First-principles data

We ran the RPA on the volume (on PBEsol's orbitals) on LiVSiO5 [P21/m] and found that its RPA atomic volume is 11.30 Å3/atom.

When Cs6PtS2 [P-3m1, #164] is calculated with the RPA on the volume (on PBEsol's orbitals), the RPA atomic volume is 44.18 Å3/atom.

When Fr2PoI4Br2 [I4/mmm, #139] is calculated with the RPA on the volume (on PBEsol's orbitals), the RPA atomic volume is 43.44 Å3/atom.

We ran the RPA on the volume (on PBEsol's orbitals) on weberite (Na2MgAlF7) and found that its RPA atomic volume is 11.79 Å3/atom. In the lab, it shows a volume of 11.67 Å³/atom (133 K, diffraction).

We ran the RPA on the volume (on PBEsol's orbitals) on Li4SiO4 (tetralithium orthosilicate) [C2, #5] and found that its RPA atomic volume is 9.18 Å3/atom.

When FrSrSb [P4/nmm] is calculated with the RPA on the volume (on PBEsol's orbitals), the RPA atomic volume is 47.50 Å3/atom.

We ran the RPA on the volume (on PBEsol's orbitals) on Na2ZnGeO4 [Pc] and found that its RPA atomic volume is 13.32 Å3/atom. As measured, Na2ZnGeO4 (Pc) has a volume of 13.26 Å³/atom (diffraction).

We ran the RPA on the volume (on PBEsol's orbitals) on rock-salt magnesium selenide [Fm-3m, #225] and found that its RPA atomic volume is 20.27 Å3/atom.

We ran the RPA on the volume (on PBEsol's orbitals) on Cd3AsI3 [Pmm2] and found that its RPA atomic volume is 36.14 Å3/atom.

We ran the RPA on the volume (on PBEsol's orbitals) on LiMgAlF6 [P321, #150] and found that its RPA atomic volume is 10.02 Å3/atom.

We ran the RPA on the volume (on PBEsol's orbitals) on NaLi2AgSe2 [Ibam, #72] and found that its RPA atomic volume is 21.40 Å3/atom.

We ran the RPA on the volume (on PBEsol's orbitals) on NaRhGeO4 [Imma, #74] and found that its RPA atomic volume is 11.33 Å3/atom.

When Na2SnTeO6 [P-31c, #163] is calculated with the RPA on the volume (on PBEsol's orbitals), the RPA atomic volume is 13.27 Å3/atom. In the lab, Na2SnTeO6 (P21/c) shows a volume of 11.35 Å³/atom (diffraction).

When Cs3Zn2F7 [I4/mmm, #139] is calculated with the RPA on the volume (on PBEsol's orbitals), the RPA atomic volume is 17.45 Å3/atom.

When Rb6Po2S [P-3m1, #164] is calculated with the RPA on the volume (on PBEsol's orbitals), the RPA atomic volume is 48.43 Å3/atom.

We ran the RPA on the volume (on PBEsol's orbitals) on LiMnO4 [Cmcm] and found that its RPA atomic volume is 12.31 Å3/atom. In the lab, LiMnO4 (Cmcm) shows a volume of 12.27 Å³/atom (diffraction).

When Na2GeO3 (sodium germanate) [Cmc2_1, #36] is calculated with the RPA on the volume (on PBEsol's orbitals), the RPA atomic volume is 13.89 Å3/atom. Experimentally, it has a volume of 13.78 Å³/atom (diffraction).